Simulation summary

monoclinic Hg5Cs2Br2Cl10 (C2/m, No. 12) by r2SCAN -> formation energy -1.1 eV per atom
KCuF2 (I-42m) by r2SCAN -> formation energy -2.1 eV per atom
tetragonal WTa (P4/nmm, No. 129) by PBE -> formation energy -0.1 eV per atom
rhombohedral RbF (rubidium fluoride) (R3m, No. 160) by r2SCAN+rVV10 -> formation energy -2.9 eV per atom [experiment: RbF (Fm-3m): formation enthalpy -558 kJ/mol (298 K, thermochemical tables)]
trigonal Cd2MgS3 (P3m1, No. 156) by PET-OMAD-S (machine-learned potential) -> formation energy -0.9 eV per atom
cubic NpBa2LiO6 (Fm-3m, No. 225) by r2SCAN -> formation energy -2.9 eV per atom
monoclinic CdTl3F5 (C2/m, No. 12) by r2SCAN+rVV10 -> formation energy -2.1 eV per atom
trigonal AlBPSb (P3m1, No. 156) by MACE-MPA-0 (machine-learned potential) -> formation energy -0.1 eV per atom
tetragonal PbSr3Se (P4/mmm, No. 123) by r2SCAN+rVV10 -> formation energy -1.1 eV per atom
chalcopyrite-type BeSiP2 by r2SCAN -> formation energy -0.4 eV per atom
Ba5Mn2O9 (Imm2) by r2SCAN+U -> formation energy -2.6 eV per atom
tetragonal TaSrO3 (I4/mcm, No. 140) by r2SCAN -> formation energy -3.1 eV per atom
KLaBiScO6 (F-43m) by r2SCAN -> formation energy -2.5 eV per atom
orthorhombic GaS (gallium(II) sulfide) (Pnnm, No. 58) by r2SCAN -> formation energy -0.7 eV per atom [experiment: GaS (P63/mmc): formation enthalpy -46.4 kcal/mol, or -1.01 eV/atom (298 K, combustion calorimetry)]
tetragonal CuRuTa2 (P4mm, No. 99) by PET-OMAD-S (machine-learned potential) -> formation energy -0.1 eV per atom
hexagonal NiScP (P63/mmc, No. 194) by PBE -> formation energy -1.2 eV per atom
monoclinic FeCsSiO4 (Cc, No. 9) by r2SCAN -> formation energy -2.4 eV per atom
hexagonal ordered K0.5Na0.5Po (P63/mmc, No. 194) by r2SCAN+rVV10 -> formation energy -0.7 eV per atom
tetragonal TaZr2C3 (I4/mmm, No. 139) by LDA -> formation energy -0.9 eV per atom
BeMoO4 (F-43m) by r2SCAN -> formation energy -2.4 eV per atom
tetragonal Ru2GeTa (P4/mmm, No. 123) by MACE-MPA-0 (machine-learned potential) -> formation energy -0.3 eV per atom
CuRhAl2 (P4/mmm) by PBEsol -> formation energy -0.6 eV per atom
tetragonal Pb3In10Te3 (P4/mmm, No. 123) by r2SCAN+rVV10 -> formation energy -0.1 eV per atom
orthorhombic ZrYGe2 (Amm2, No. 38) by PBE -> formation energy -0.8 eV per atom
monoclinic TiZrK4O6 (Cm, No. 8) by r2SCAN -> formation energy -2.7 eV per atom
rhombohedral ordered Hg0.25Zn0.75 (R-3m, No. 166) by r2SCAN+rVV10 -> formation energy 0.1 eV per atom
AlSbTe (Ima2) by r2SCANh -> formation energy -0.4 eV per atom
Pb2Ni3Se2 shandite by PBEsol -> formation energy -0.3 eV per atom
TiSnSi2O8 (P3), P3 order with 88% unlike pairs by PBE -> formation energy -2.5 eV per atom
tetragonal IrScSr2Sb2 (P-4m2, No. 115) by r2SCAN+rVV10 -> formation energy -0.9 eV per atom
orthorhombic BiSrNaF6 (Imm2, No. 44) by r2SCAN -> formation energy -3.2 eV per atom
orthorhombic Ru2YSiC (Cmcm, No. 63) by PBEsol -> formation energy -0.6 eV per atom